Simulation summary

compound & space group & case & lab value & method & remark & result \\
\hline
Ni6Zn2Ge & P-62m & - & - & r2SCAN meta-GGA & - & formation energy -0.1 eV/atom \\
C8H18N2NiS2 & Pc & - & - & r2SCAN+rVV10 & - & electron effective mass 7.80 m_e \\
C16H24Cl2N2O4 & P-1 & +2% (001) biaxial strain, out-of-plane dimension fixed & - & HSE06+D3 & - & calculated smallest direct gap 2.598 eV; energy relative to the unstrained cell 0.063 meV/atom; mean in-plane stress, positive in tension 0.546 GPa \\
WPtAgAl & F-43m & - & - & SCAN & doubtful: it includes the strain energy of another functional's geometry & formation energy 0.2 eV/atom \\
La6IrAg2 & P21/c & - & - & r2SCAN meta-GGA & - & states at the Fermi level 1.05 per eV per atom \\
Li2MgSiS4 & Pmn21 & - & - & r2SCAN meta-GGA & - & electron density of states mass 0.83 m_e; effective density of conduction states at 300 K 1.9e+19 per cm³; distance to the next conduction band 0.26 eV; hole mass 1.8 m_e; hole density of states mass 3.7 m_e; effective density of valence states at 300 K 1.8e+20 per cm³ \\
La3Y2NbN6 & C2/m & - & - & r2SCAN meta-GGA & - & electrons per atom (filled shells, La 5d) 1.6; band centre from the Fermi level (filled shells, La 5d) -3.05 eV; electrons per atom (filled shells, La 4f) 0.2; band centre from the Fermi level (filled shells, La 4f) -2.59 eV; electrons per atom (filled shells, Y 4d) 1.4; band centre from the Fermi level (filled shells, Y 4d) -3.24 eV \\
NiRh2O6 & P-31m & - & - & HSE06 hybrid DFT & - & calculated gap of one spin 3.92 eV \\
LaPd9Zn3 & C2/m & - & - & r2SCAN meta-GGA & - & field gradient Vzz (La) -1.67 ×10²¹ V/m²; field gradient's asymmetry (La) 0.02; quadrupole coupling size (La) 8.31 MHz; highest NQR line (La) 1.78 MHz \\
InSiTe & R-3m & - & - & r2SCAN + SOC & The undoped crystal's own electrons and holes change the coefficient by 10 μV/K or more up to 10¹⁸ per cm³ at 600 K and up to 10¹⁹ at 900 K, and the second set's often at heavier doping and lower temperature too. Those values, of which some even have their sign reversed, hang on the gap, and on giving electrons and holes the same relaxation time. r2SCAN usually makes a gap too narrow. HSE06 gives these bands a gap of 0.78 eV & undoped conductivity over relaxation time (300 K) 9.1e-05 ×10¹⁸ per Ω m s; undoped conductivity over relaxation time (600 K) 0.036 ×10¹⁸ per Ω m s; undoped conductivity over relaxation time (900 K) 0.36 ×10¹⁸ per Ω m s \\
SnPt3S8 & C2/m & - & - & rVV10 & - & volume 20 Å³/atom \\
Ca3NiMnO6 & R-3c & - & ordered moment = 2.2 μB (for Mn, neutron powder diffraction), ordered moment = 1.4 μB (for Ni, neutron powder diffraction) & HSE06 hybrid DFT & - & sizes of the largest moments within atomic spheres (Mn) 2.61 μB; sizes of the largest moments within atomic spheres (Ni) 1.68 μB \\
UH8C14O6 & C2/m & - & - & HSE06 hybrid DFT & - & calculated layer band gap 3.36 eV \\
Hf3ZrSb2As2 & P-3m1 & +1.5% (10-10) biaxial strain & - & DFT (PBEsol) & - & energy relative to the unstrained cell 5.149 meV/atom; mean in-plane stress, positive in tension 2.672 GPa \\
(111) Hf2C surface & Fd-3m & - & - & r2SCAN meta-GGA & - & surface energy 2.5 J/m2 \\
MnScAlS4 & Imma & - & - & r2SCAN meta-GGA & - & rms displacement at 298 K (Al, a) 0.086 Å; rms displacement at 298 K (Al, b) 0.084 Å; rms displacement at 298 K (Al, c) 0.085 Å; rms displacement at 298 K (S, a) 0.089 Å; rms displacement at 298 K (S, b) 0.088 Å; rms displacement at 298 K (S, c) 0.089 Å \\
InNbO4 & Cmcm & - & - & DFT (PBEsol) & - & calculated band gap 3.3 eV \\
CaInN & P4/nmm & - & - & r2SCAN meta-GGA & - & volume 18 Å³/atom \\
antiperovskite Fe3RhN & Pm-3m & (111) surface, ending in half a plane of N over Fe3Rh & - & r2SCAN meta-GGA & - & work function 5.2 eV \\
SeO2 & P42/mbc & - & - & GW (G0W0 from r2SCAN) & - & calculated band gap 5.8 eV \\
Zr2Nb2C3 & C2/m & - & - & r2SCAN meta-GGA & - & bulk modulus 206 GPa \\
K4HgP2 & R-3m & - & - & HSE06 hybrid DFT & - & calculated band gap 1.7 eV \\
IrB & Cmcm & - & - & r2SCAN meta-GGA & - & unscreened plasma energy of free electrons 3.68 eV; least unscreened plasma energy over polarisations 2.87 eV; sunlight absorbed by an opaque piece 54 %; daylight through a 10 nm film 23 %; width of hyperbolic range 0.00 eV; mean interband ε2 from 800 to 2500 nm 7.4 \\
Mg2CoWO6 & P21/c & - & - & r2SCAN+U & - & largest spin moment within a sphere 2.56 μB; best other order less best altermagnet -4.8 meV per magnetic atom \\